Computed values

compound; space group; method; result; experiment
hexagonal dirubidium hexafluoromanganate; -; r2SCAN+U; μ_0M_s 0.24 T; -
Sc2Co2Sn; Immm, No. 71; DFT (r2SCAN); "μ_0M_s 0.15 T; spin polarization ratio at the Fermi level -8 %"; -
CrPd12Pt3; P4/mmm, No. 123; DFT (r2SCAN); "μ_0M_s 0.037 T; spin polarization ratio at the Fermi level -41 %"; -
CuFeCrO4; P4122, No. 91; r2SCAN+U; μ_0M_s 1.12 T; -
NiV11O18; P1, No. 1; r2SCAN+U; "μ_0M_s 0.73 T; spin polarization ratio at the Fermi level 100 %"; -
AgRhF6; Fm-3m, No. 225; DFT (r2SCAN); μ_0M_s 0.16 T; -
Ti2Co3; I4/mmm, No. 139; DFT (r2SCAN); "μ_0M_s 0.57 T; spin polarization ratio at the Fermi level 9 %"; -
Ti4CrAl3; P4/mmm, No. 123; DFT (r2SCAN); "μ_0M_s 0.033 T; spin polarization ratio at the Fermi level 42 %"; -
NaCeSn2Cl8; P-1, No. 2; r2SCAN+U; μ_0M_s 0.032 T; -
Ca2CoRhO6; P-1, No. 2; DFT (r2SCAN); "μ_0M_s 0.22 T; spin polarization ratio at the Fermi level -100 %"; -
FeZr6Cl15; Im-3m, No. 229; r2SCAN+rVV10; μ_0M_s 0.022 T; -
2H-CuFeO2; P63/mmc; r2SCAN+U; "μ_0M_s 0.00 T; ferromagnetic stabilization energy relative to the lowest competing magnetic order -12 meV per magnetic atom"; CuFeO2 (delafossite, rhombohedral, R-3m): saturation moment per atom = 1.25 μB (powder, in a saturating field, 8 K, pulsed-field magnetization)
Eu2Co4GeSi3; P4mm, No. 99; DFT (r2SCAN); "μ_0M_s 0.005 T; spin polarization ratio at the Fermi level -1 %"; -
Mn2Ni2GeSi; Pmc21, No. 26; DFT (r2SCAN); "μ_0M_s 0.98 T; spin polarization ratio at the Fermi level -28 %"; -
Rb2PuBr2Cl4; C2/m, No. 12; r2SCAN+U; μ_0M_s 0.15 T; -
FrCeS2; R-3m, No. 166; r2SCAN+rVV10; μ_0M_s 0.090 T; -
BaSr7Cu3Co5O24; Cm, No. 8; r2SCAN+U; "μ_0M_s 0.39 T; spin polarization ratio at the Fermi level -45 %"; -
PaNpPu2S4; P2/m, No. 10; DFT (r2SCAN); "μ_0M_s 0.22 T; spin polarization ratio at the Fermi level 2 %"; -
K3NaNp2O6; C2/c, No. 15; r2SCAN+U; μ_0M_s 0.35 T; -
Ba4Pt; Cmce, No. 64; r2SCAN+rVV10; "μ_0M_s 0.014 T; spin polarization ratio at the Fermi level -7 %"; -
Sc2V2O7; P-1, No. 2; r2SCAN+U; μ_0M_s 0.17 T; -
C18H18N8NiO2; P-1; r2SCAN+rVV10; μ_0M_s 0.052 T; -
FeRh2Pt5; Fmmm, No. 69; DFT (r2SCAN); "μ_0M_s 0.71 T; spin polarization ratio at the Fermi level -8 %"; -
Tl2MnUTe4; P2/m, No. 10; r2SCAN+rVV10; "μ_0M_s 0.31 T; spin polarization ratio at the Fermi level 100 %"; -